First-principles data

r2SCAN run on Sr2Cu2ZrSe5 [C2/m] finished: mean atomic volume = 23 Å³/atom
PBEsol run on cubic magnesium peroxide finished: mean atomic volume = 9 Å³/atom
PET-OMat-S (machine-learned potential) run on Ca2CuGe2 [C2/m], uniaxial strain ε = +0.5% along [100] finished: mean atomic volume = 22 Å³/atom
r²SCAN+rVV10 run on Zn3As2 (zinc arsenide) [P42/nmc], spin-paired calculation finished: mean atomic volume = 20 Å³/atom [experiment: Zn3As2 (P42/nmc): volume 20.33 Å³/atom (diffraction)]
r²SCAN+D3(BJ) run on ordered Si0.75Ge0.25S1.5Se0.5 [P1] finished: mean atomic volume = 26 Å³/atom
r2SCAN run on NiRhSn [P4/nmm] finished: mean atomic volume = 15 Å³/atom
r2SCAN run on SrBaNH [R3m] finished: mean atomic volume = 22 Å³/atom
PBEsol run on NaO [P63/mmc] finished: mean atomic volume = 12 Å³/atom [experiment: NaO (P-62m): volume 12.48 Å³/atom (diffraction)]
r²SCAN+rVV10 run on PrICl2 [P21/m] finished: mean atomic volume = 29 Å³/atom
r2SCAN run on Ba3GaN3 [Cmcm] finished: mean atomic volume = 22 Å³/atom
r²SCAN+rVV10 run on ordered PbGe0.25Sn0.75 [P-43m] finished: mean atomic volume = 36 Å³/atom
r²SCAN+rVV10 run on Sr2CaIn2Sb4 [C2/m] finished: mean atomic volume = 32 Å³/atom
r²SCAN+rVV10 run on Mg2CdAs2 [P3m1] finished: mean atomic volume = 21 Å³/atom
r2SCAN run on Ba8Pd2PtIn [P2/m] finished: mean atomic volume = 48 Å³/atom
r2SCAN run on Mg3Mo [P-1] finished: mean atomic volume = 21 Å³/atom
r2SCAN run on ordered Ga0.75Al0.25P0.25As0.75 [Pmm2], uniaxial strain ε = -1.5% along [100] finished: mean atomic volume = 22 Å³/atom
rVV10 run on C13H10N4O5 [C2], at p = 2 GPa finished: mean atomic volume = 9 Å³/atom [experiment: C13H10N4O5 (C2) at ambient pressure: volume 9.89 Å³/atom (120 K, diffraction)]
r2SCAN run on Mg2GaSbN4 [Pmn21] finished: mean atomic volume = 13 Å³/atom
r2SCAN run on CsK2Yb(PO4)2 [P-3m1] finished: mean atomic volume = 16 Å³/atom [experiment: volume 15.63 Å³/atom (293 K, diffraction)]
r2SCAN run on YIrGe [P-62m] finished: mean atomic volume = 18 Å³/atom
r2SCAN run on VCo8 [I4/mmm] finished: mean atomic volume = 11 Å³/atom
r2SCAN run on Mo4Si [R-3m] finished: mean atomic volume = 15 Å³/atom
r2SCAN run on Zn2SeS [P4/nmm], 2 + 2 superlattice finished: mean atomic volume = 18 Å³/atom
r2SCAN run on Mg8Au2Ga [Immm] finished: mean atomic volume = 20 Å³/atom
r2SCAN run on TiP-type HfAs, +2% (0001) biaxial strain finished: mean atomic volume = 20 Å³/atom
MACE-MPA-0 (machine-learned potential) run on Ta2Nb5Co6 [R-3m] finished: mean atomic volume = 14 Å³/atom
SevenNet-l3i5 (machine-learned potential) run on CdCu3O4 [Pm-3n] finished: mean atomic volume = 11 Å³/atom
r2SCAN run on Ba2Ce3O8 [C2/m] finished: mean atomic volume = 19 Å³/atom
r2SCAN run on Hf2Ni2AlAs [I-42d] finished: mean atomic volume = 17 Å³/atom
AM05 run on KPtF3 [Pm-3m] finished: mean atomic volume = 16 Å³/atom
BEEF-vdW run on LaPb [Pm-3m] finished: mean atomic volume = 33 Å³/atom
r2SCAN run on YTiAu6 [Pmm2] finished: mean atomic volume = 18 Å³/atom